Computed values

Compound; Space group; System; Theory; Remark; Result; measured
RhPt3; Pmmn; -; MS-B86bl; -; calculated band gap 0.0 eV; -
Ti2VAu; P42/mmc; Zr at the Ti position, substituted fraction x = 1/16; r2SCAN+rVV10; -; DOS within ~0.4 eV of EF 0.961 states/eV per atom; -
BiPt3O8; P63mc; -; r2SCAN meta-GGA; -; "L* 53; CIELAB a* (+ red, − green) -3; b* coordinate in CIELAB colour space -5; chroma C* 5"; -
HfNi2Ir; P4/mmm; -; r2SCAN meta-GGA; -; "electronic density of states N(EF) with SO coupling 0.67 per eV per atom; cohesive energy including spin-orbit coupling 6.00 eV/atom"; -
ScAgZnGa; F-43m; -; r2SCAN meta-GGA; -; Fermi-level density of states 0.37 per eV per atom; -
CaCr3(P2O7)2; P21/c; -; r2SCAN+U; -; "E_hull 59 meV/atom; mass per unit volume 3.49 g cm⁻³"; -
La3Ga5SiO14; P3; valence-band holes; HSE06+SOC; The holes are so heavy that they may hop rather than move in bands, which the calculation assumes; "Seebeck coefficient at 600 K and a carrier concentration of 1e+18 cm⁻³ 813 uV/K; Seebeck coefficient at 600 K and a carrier concentration of 1e+19 cm⁻³ 615 uV/K; Seebeck coefficient at 600 K and a carrier concentration of 1e+20 cm⁻³ 416 uV/K; Seebeck coefficient at 600 K and a carrier concentration of 1e+21 cm⁻³ 218 uV/K"; -
cubic GaP(111)B/hexagonal CdBr2(0001) [4H polytype]; -; -; r2SCAN+rVV10; -; "work of separation 0.239 J/m^2; shortest distance across the interface 2.68 angstrom; dipole potential step across the interface 0.759 eV"; -
KNiIn4; Pmma; -; DFT (PBE); -; cell volume per atom 26 Å3/atom; -
ScVO4; P2/c; -; r2SCAN meta-GGA; -; "electron effective mass along a direction 9° from [10−1] 3.1 mₑ; b-axis electron effective mass 3.6 mₑ; electron effective mass along a direction 11° from [101] 7.4 mₑ"; -
Pd2InSe3; P-3m1; -; HSE06 hybrid DFT; -; bandgap calculated with spin–orbit coupling (SOC) 0.00 eV; -
Zn2Ge2Bi3As; C2; in the Zn2Sn2Bi3As lattice; HSEsol+SOC; -; DOS within ~0.2 eV of EF 0.077 states/eV per atom; -
LaAuGa; P-6m2; -; r2SCAN meta-GGA; -; E_f -0.9 eV/atom; -
Ti5Co3Al2(101) surface; P4/mmm; 11.3 Å thick film; r2SCAN meta-GGA; doubtful: two programs disagree under PBEsol; DOS within ~0.2 eV of EF 0.694 states/eV per atom; -
BaPtIn; P213; -; r2SCAN meta-GGA; -; "shear modulus μ 10.0 GPa; E-modulus 27.9 GPa; Poisson ratio 0.40; mass per unit volume 7.92 g cm⁻³; bulk modulus B 46.8 GPa; universal anisotropy index A^U 0.03"; -
Ge3Si13; P1; B on Ge's site, site 1a at 0 0 0; r2SCAN with HSE06 band edges; -; "acceptor ionization energy (0/−) 0.03 eV; (0/−) CTL below the CBM 1.07 eV"; -
Ag2In2Se3S; C2; interstitial Zn; the study of a defect (r2SCAN+rVV10, against HSE06's band edges); -; "E_f(defect) at EF = (EV + EC)/2 for the most favorable chemical potentials 1.42 eV; midgap interstitial formation energy E_form relative to the elemental phase -0.03 eV"; -
CaNb3O6; Immm; vanadium at the Nb position (6-fold site), substituted fraction x = 1/12; DFT (PBEsol); -; "spin polarisation in the vicinity of the Fermi level 17.16 %; total spin magnetic moment of the cell 2.246 Bohr magnetons; maximum spin magnetic moment on a single atom 1.536 Bohr magnetons"; -
Ta2Nb5Ni6; R-3m; -; r2SCAN meta-GGA; -; "volume-specific absorption cross-section σ_abs/V of a small sphere in H₂O (400–700 nm) 11 μm²/μm³; volume-specific absorption cross-section σ_abs/V of a small sphere in H₂O (700–1350 nm) 3.6 μm²/μm³"; -
half-Heusler ZrNiSn; -; Zr-site vacancy; r2SCAN with HSE06 band edges; further charges may be stable; "unpaired electron count at charge 0 2; unpaired electron count at charge -1 3; unpaired electron count at charge -2 2"; -
PdIn4; I4/mmm; -; r2SCAN meta-GGA; -; shortest Pd–In bond length 2.76 angstrom; -
Sr2Pt3Sn; R-3m; La at the Sr position, substituted fraction x = 1/8; PET-OMat-S (machine-learned potential); -; substitution energy E_sub -0.5 eV; -
K5CaTaP4; Cc; -; r2SCAN+rVV10; -; E_f -0.8 eV/atom; -
Mg2InAl; Pmmm; -; r2SCAN meta-GGA; -; Fermi-level density of states 0.36 per eV per atom; -
Er2Ir3Ga; R-3m; -; r2SCAN meta-GGA; -; calculated band gap 0.0 eV; -
Ta3Mn8Ga; P3m1; -; r2SCAN meta-GGA; -; "principal component of the electric field gradient at the gallium site -2.38 ×10²¹ V/m²; Ga quadrupolar asymmetry parameter ηQ 0.93; absolute value of eQV_zz/h at the gallium nucleus 9.85 MHz; highest Ga NQR frequency 5.59 MHz"; -
C8H12O4S; P21; -; HSE06 hybrid DFT; -; calculated band gap 5.3 eV; -
Zr2Rh on a Ge(111) substrate; -; -; r2SCAN meta-GGA; -; interface energy per unit area -0.49 J/m^2; -
Ba4SbAsO; Cmcm; -; HSE06 hybrid DFT; -; "high-frequency relative permittivity 7.47; optical refractive index 2.73; optical anisotropy Δn 0.071; normal-incidence reflectance below the band gap 0.216; clamped-ion polarisability 39.2 Å³ per formula unit"; -
C6H4N2O; P21/c; -; HSE06+D3; -; cell volume per atom 10 Å3/atom; volume = 10.66 Å³/atom (295 K, diffraction)
KSnP; R3m; -; MACE-MPA-0 (machine-learned potential); without LO-TO splitting; highest phonon wavenumber at q = 0 (without LO–TO splitting) 274 cm-1; -
AlB2; P6/mmm; -; r2SCAN meta-GGA; -; "real part ε1 of the complex permittivity for 633 nm light -10; ε2 at 633 nm 3.5"; -